Simulation summary

At the GGA-PBEsol level, Zr2La2O7 (space group Fd-3m) (under biaxial strain of -1% in the (001) plane) shows a volume of 14 Å³/atom. Experimentally, unstrained Zr2La2O7 (Fd-3m) has a volume of 14.26 Å³/atom (diffraction).

According to r²SCAN+SOC, Mo2Ti (space group Cmme) has a volume of 16 Å³/atom.

At the PET-MAD-S 1.6+D3(BJ) (machine-learned potential) level, MgBr2 (space group R-3m) shows a volume of 26 Å³/atom.

According to r2SCAN meta-GGA, ordered Cd0.5Hg0.5Te (space group Pmn21) has a volume of 37 Å³/atom.

At the r2SCAN meta-GGA level, Ca2BaF6 (space group C2/m) shows a volume of 19 Å³/atom.

At the r2SCAN meta-GGA level, FeTi5Sb2 (space group I4/mcm) shows a volume of 17 Å³/atom. In the lab, FeTi5Sb2 (I4/mcm) shows a volume of 17.76 Å³/atom (diffraction).

According to AM05, CuAu2Sb4 (space group R-3m) has a volume of 23 Å³/atom.

At the PBE0 level, orthorhombic perovskite ScLaO3 shows a volume of 13 Å³/atom. As measured, ScLaO3 (Pnma) has a volume of 13.31 Å³/atom (diffraction).

According to MACE-MPA-0 (machine-learned potential), Pd3Mn2 (space group I4/mmm) (remark: not the ground state) has a volume of 15 Å³/atom.

According to GGA-PBEsol, Hg2GeSiAs4 (space group C2) has a volume of 25 Å³/atom.

According to r²SCAN+rVV10, BeScAsS (space group P3m1) has a volume of 18 Å³/atom.

According to r2SCAN meta-GGA, GdKP4O12 (space group C2/c) has a volume of 13 Å³/atom. Measurements on it find a volume of 13.38 Å³/atom (diffraction).